InSe₂ (indium selenide) [C2/m], (001)-oriented surface
functional: r2SCAN+rVV10
surface energy: 0.14 J/m²

MgZnGeSe4 [I-4]
functional: WC
calculated band gap: 1.77 eV

hexagonal perovskite Ba₅Nb₄O₁₅(0001) with a trigonal GeO₂(101̄0) overlayer
functional: r2SCAN+rVV10
shortest distance across: 1.76 Å

Co2B [I4/mcm]
functional: r2SCAN+D3
spin moment of Co: 1.41 μB
experiment: ordered moment = 0.81 μB (single crystal, for Co, magnetometry)

OsOBr₂ [Immm], 189Os Mössbauer effect
functional: r2SCAN+rVV10
isomer shift against a source of ¹⁸⁹Ir (Os): 0.77 mm/s

Sr₂Ag₄SnBi₃ intermetallic [P4̄m2]
functional: r2SCAN+rVV10
permittivity at 633 nm (ε1): 3.5
permittivity at 633 nm (ε2): 14

glassy O₀.₅₇₁₄In₀.₁₄₂₉Ga₀.₁₄₂₉Zn₀.₁₄₂₉, In-site Te, mean over sites, Fermi level at the valence band's top, against trigonal Te and tetragonal In
functional: DFT-r2SCAN
remark: the same calculation in HSE06 failed its lab check; a learned potential made the glass
formation energy (charge +3): -0.06 eV
formation energy (charge +2): 0.71 eV
formation energy (charge +1): 0.83 eV
formation energy (charge 0): 3.54 eV

MgZr(SO₄)₃ [R3c]
functional: DFT-r2SCAN
strongest Raman line: 952 cm-1
strongest Raman line percent of area: 18
strongest Raman line efficiency: 52 ×10⁻⁹ per cm per sr
total Raman efficiency: 290 ×10⁻⁹ per cm per sr
mean electronic permittivity: 2.54